double perovskite Ba2NiWO6: calculated and measured properties

Band gap. Measurements give 3.2 eV (powder, UV-visible diffuse reflectance). Calculations give 1.67 eV with vdW-DF2, 0.91 eV with DFT-PBEsol, 3.03 eV with DFT-r2SCAN, 5.01 eV with G₀W₀@HSE06, 4.51 eV with DFT-HSE06, 1.50 eV with vdW-DF-cx, 0.57 eV with DFT (LDA), 1.24 eV with AM05, 1.40 eV with DFT-PBE, 4.99 eV with PBE0, 1.50 eV with rev-vdW-DF2, 3.46 eV with mBJ, 2.42 eV with MS2 and 1.59 eV with RPBE.

Lattice constant a. In the lab it is 8.064 Å (diffraction), 8.075 Å (polycrystal, powder X-ray diffraction), 8.067 Å (powder XRD) and 8.06 Å (powder, diffraction). Calculations give 8.087 Å with r2SCAN+U, 8.065 Å with PBE0, 8.169 Å with PBE+U, 8.128 Å with DFT-PBE, 8.242 Å with BLYP, 8.009 Å with DFT-PBEsol, 8.062 Å with optB86b-vdW, 8.066 Å with DFT-HSE06, 8.04 Å with r2SCAN0, 7.917 Å with DFT (LDA), 8.073 Å with DFT-r2SCAN, 8.026 Å with vdW-DF-cx, 8.067 Å with rev-vdW-DF2 and 8.07 Å with PBE+D3.

Volume. Measurements give 13.12 Å³/atom (diffraction). Calculations give 13.12 Å³/atom with PBE0, 13.59 Å³/atom with B3LYP, 12.41 Å³/atom with DFT (LDA), 13.43 Å³/atom with DFT-PBE, 14.27 Å³/atom with vdW-DF2, 13.12 Å³/atom with DFT-HSE06, 13.12 Å³/atom with rev-vdW-DF2, 13.14 Å³/atom with PBE+D3, 13.16 Å³/atom with DFT-r2SCAN, 13.08 Å³/atom with r2SCANh, 13.06 Å³/atom with vdW-DF3-opt2, 13 Å³/atom with PBEsol+U, 12.84 Å³/atom with DFT-PBEsol and 12.99 Å³/atom with r2SCAN0.